Simulation summary

| crystal | space group | case | functional | remark | result | experiment |
|---|---|---|---|---|---|---|
| VAu2 | Cmcm | - | BEEF-vdW | - | near-Fermi-level density of states (DOS, window half-width ≈ 0.4 eV) 0.876 states/eV per atom; maximum local spin moment 1.966 μB | - |
| Li3TaO4 | P2/c | holes | HSE06 + SOC | - | Seebeck coefficient (1e+18 cm⁻³ doping, 300 K) 720 uV/K; Seebeck coefficient (1e+19 cm⁻³ doping, 300 K) 522 uV/K; Seebeck coefficient (1e+20 cm⁻³ doping, 300 K) 324 uV/K; Seebeck coefficient (1e+21 cm⁻³ doping, 300 K) 138 uV/K | - |
| CaIn2 | P63/mmc | Ca_In + In_Ca antisite pair, charge: 0 | DFT (r2SCAN) | ends as another defect, in which an exchanged atom lies far from the site that it was given | antisite pair formation energy (nearby sites) 2.86 eV | - |
| CsLaZnTe3 | Cmcm | - | hybrid DFT (HSE06) | - | volume 40.1 Å3/atom | volume 37.97 Å³/atom (153 K, diffraction) |
| Na3Fe(CO3)(PO4) | P21/m | (100) surface, ending in O over O and NaFeO2 | r2SCAN+U | - | surface energy σ 0.49 J/m2 | - |
| Nb4V2Mo3 | P-3m1 | - | MACE-MPA-0 (machine-learned potential) | - | compression modulus 216 GPa | - |
| Pd3Bi | Pmma | (010) surface, ending in half a plane of PdBi over 2 Pd | DFT (r2SCAN) | - | average surface stress (f_xx + f_yy)/2 (positive in tension) 1.6 N/m | - |
| C28H28O2P2 | P-1 | - | r2SCAN+rVV10 shifted to the HSE06 gap | - | long-wavelength index of refraction 1.78; electronic part of the relative permittivity (ε_el) 3.17; n(589 nm) 1.82; long-wavelength Δn 0.175; birefringence at 589 nm 0.195; reciprocal dispersive power 26 | - |